Simulation summary

Task: estimate the r2SCAN meta-GGA result for La2In3Sn3 [Pmmm].
Answer: elastic constant C44 32.8 GPa, elastic constant C55 32.6 GPa and elastic constant C66 29.9 GPa

Q: What does HSE06 hybrid DFT give for CuAlSeS [I2_12_12_1]?
A: The calculated Eg is 2.66 eV.

Task: estimate the r2SCAN meta-GGA result for SiPN3 [Pna2_1].
Answer: ρ 2.99 g/cm³, signed distance to the hull of all other phases (positive above) 13 meV/atom and cohesive energy 5.28 eV per atom

Q: What does r2SCAN meta-GGA give for MgAl2SiN4 [Pmn2_1]?
A: The ρ is 3.21 g/cm³, the signed distance to the hull of all other phases (positive above) is 4 meV/atom and the cohesive energy is 5.59 eV per atom.

Q: What does r2SCAN meta-GGA give for InAl3O6 [R-3]?
A: The average volume per atom is 10.0 Å³/atom.

Task: estimate the DFT (PBEsol) result for HfZr2MoN4 [Pmmm].
Answer: average volume per atom 11.2 Å³/atom

Q: What does r2SCAN meta-GGA give for BaGdAuS3 [Cmcm]?
A: The average partial charge on barium by Bader partitioning is 1.50 e, the average partial charge on gadolinium by Bader partitioning is 1.92 e, the average partial charge on gold by Bader partitioning is -0.08 e and the average partial charge on sulfur by Bader partitioning is -1.11 e.

Task: estimate the r2SCAN meta-GGA result for a neutral Hf monovacancy (next to 1 C and 3 N) in Hf2CN [R3m] (supercell of 28 atoms).
Answer: mean radial shift ⟨Δr⟩ of the defect's first neighbours (negative if inward) 0.374 angstrom and largest host-atom relaxation distance 0.475 angstrom

Task: estimate the r²SCANh result for double perovskite Ba2MgUO6 ((111)-plane biaxial strain: +1%).
Answer: calculated smallest valence-to-conduction band gap at the same k-point 3.309 eV

Q: What does r2SCAN meta-GGA give for LaBiO2S [P3m1]?
A: The shear modulus μ is 43.4 GPa, the Young modulus is 114 GPa, the Poisson ratio is 0.32, the ρ is 7.12 g/cm³, the inverse volume compressibility is 104 GPa and the Ranganathan–Ostoja-Starzewski anisotropy index is 0.11.

Task: estimate the r2SCAN meta-GGA result for Ba2Sr2Au3 [I213].
Answer: plasma frequency ωp 2.15 eV, vF,rms 3.05 ×10⁵ m/s and ρ0λ product 35.5 ×10⁻¹⁶ Ω m²

Q: What does HSE06 hybrid DFT give for a Cu2CdSiTe2Se2(113) slab [Fmm2] (terminated by Te over Si, from the bulk band edges)?
A: The conduction band minimum below the vacuum level is 3.99 eV.

Task: estimate the r²SCAN with HSE06 band edges result for an Al substitutional on Hf in Mg2HfO4 [C2/m] (remark: further charges may be stable).
Answer: unpaired electron number in the q = 0 state 1 and unpaired electron number in the q = -1 state 0.00

Q: What does the Bethe-Salpeter equation (on r²SCAN's bands) give for Sr3NiO4 [Cmcm]?
A: The Eb^BSE (lowest singlet exciton) is 1.921 eV, the energy offset ΔE of the lowest optically bright exciton from the lowest singlet state is 1453 meV, the energy of the first non-dark singlet exciton relative to the lowest singlet is 1447 meV, the total oscillator strength f_tot of the first bright exciton is 0.27 per nm³, the lowest bright exciton oscillator strength for optimally polarised light is 0.8 per nm³ and the exciton singlet–triplet splitting is 654.7 meV.

Q: What does HSE06 hybrid DFT give for C4H3O2N2I [P21]?
A: The calculated Eg is 4.07 eV.

Q: What does DFT (PBEsol) give for Sc6InAlN8 [R3m] (remark: without LO-TO splitting)?
A: The highest Γ-point phonon frequency is 679 cm^-1.

Task: estimate the r²SCAN with HSE06 band edges result for the BeTe(001)/Zr5Si3 interface (remark: this method failed a lab check: a barrier's change between two contacts on one III–V crystal; this method failed a lab check: a barrier's change between two nitrides or other such compounds on Si or Ge).
Answer: barrier height ΦBn 1.43 eV and barrier height ΦBp 0.98 eV

Q: What does r2SCAN meta-GGA give for a Ni3Au2CuSn6(10-10) slab [P-3m1] (3.5 Å thick layer)?
A: The mean nearest-neighbour (NN) spacing is 2.556 angstrom, the distance between the top and bottom atomic planes of the slab is 2.202 angstrom and the separation of the closest pair of atoms is 2.516 angstrom.

Task: estimate the r2SCAN meta-GGA result for SrLa2Ni2 [P4/mbm].
Answer: reflectivity at 450 nm 54 %, reflectivity at 550 nm 57 %, reflectivity at 633 nm 57 % and reflectivity at 650 nm 58 %

Task: estimate the r²SCAN+rVV10 with HSE06 band edges result for the Zr(0001)–SrHfO3(001) (orthorhombic perovskite type) interface.
Answer: barrier height ΦBn 0.70 eV

Q: What does HSE06 hybrid DFT give for Na2PdC2 [P-3m1]?
A: The calculated smallest direct band-gap energy Eg,dir is 1.73 eV.
As measured, it has a smallest direct gap of 2.09 eV (powder, diffuse reflectance).

Task: estimate the r²SCAN+rVV10 result for Zn2Sn2SbP3 [C2].
Answer: lowest formation energy of an AB + BA antisite defect pair 0.68 eV

Task: estimate the r2SCAN meta-GGA result for AgSc16W15N48 [P1].
Answer: ρ 7.59 g/cm³ and cohesive energy 6.20 eV per atom

Task: estimate the r2SCAN meta-GGA result for Ta2WSi6 [C222].
Answer: DOS at the Fermi level 0.25 per eV per atom